Ac2TeO6 in P321 | r2SCAN | calculated smallest direct band-gap energy E<sub>g</sub>,dir: 3.27 eV
CuMgAlSe<sub>3</sub> in Cm, monoclinic | HSE06 | calculated smallest direct band-gap energy E<sub>g</sub>,dir: 1.91 eV | ρ<sub>calc</sub>: 4.16 g/cc | decomposition energy (negative if stable): 26 meV per atom
beta2-Na₂ThF₆ | HSE06 | calculated smallest direct band-gap energy E<sub>g</sub>,dir: 9.17 eV
PbLa<sub>3</sub>BiO<sub>4</sub>(SO<sub>4</sub>)S<sub>2</sub> in Cc, monoclinic | HSE06 | calculated smallest direct band-gap energy E<sub>g</sub>,dir: 1.44 eV
O3-NaRhO<sub>2</sub> | HSE06 | calculated smallest direct band-gap energy E<sub>g</sub>,dir: 3.37 eV [measured: band gap 1.8 eV (298 K, UV-vis diffuse reflectance)]
Cs2ZnSiTe4 in C222 | HSE06 | calculated smallest direct band-gap energy E<sub>g</sub>,dir: 1.51 eV
K2Ti2Sn2O7 in P-3m1 | HSE06 | calculated smallest direct band-gap energy E<sub>g</sub>,dir: 3.37 eV
KNaThF<sub>6</sub> in P-3, trigonal | PBE | calculated smallest direct band-gap energy E<sub>g</sub>,dir: 6.71 eV
lithium zinc arsenide in Pnma, orthorhombic | HSE06+D3 | calculated smallest direct band-gap energy E<sub>g</sub>,dir: 1.21 eV | ρ<sub>calc</sub>: 5.11 g/cc | decomposition energy (negative if stable): 49 meV per atom [measured: LiZnAs (F-43m): band gap 1.51 eV; LiZnAs (zincblende, F-43m): density 4.58 g/cm³]
Tl2MgBr2Cl2 in I4/mmm | r²SCAN+rVV10 | calculated smallest direct band-gap energy E<sub>g</sub>,dir: 3.90 eV
copper vanadium telluride in Fmm2, orthorhombic | HSE06 | calculated smallest direct band-gap energy E<sub>g</sub>,dir: 1.08 eV
LaBi<sub>2</sub>O<sub>4</sub>Br in P4/mmm, tetragonal | HSE06 | calculated smallest direct band-gap energy E<sub>g</sub>,dir: 2.87 eV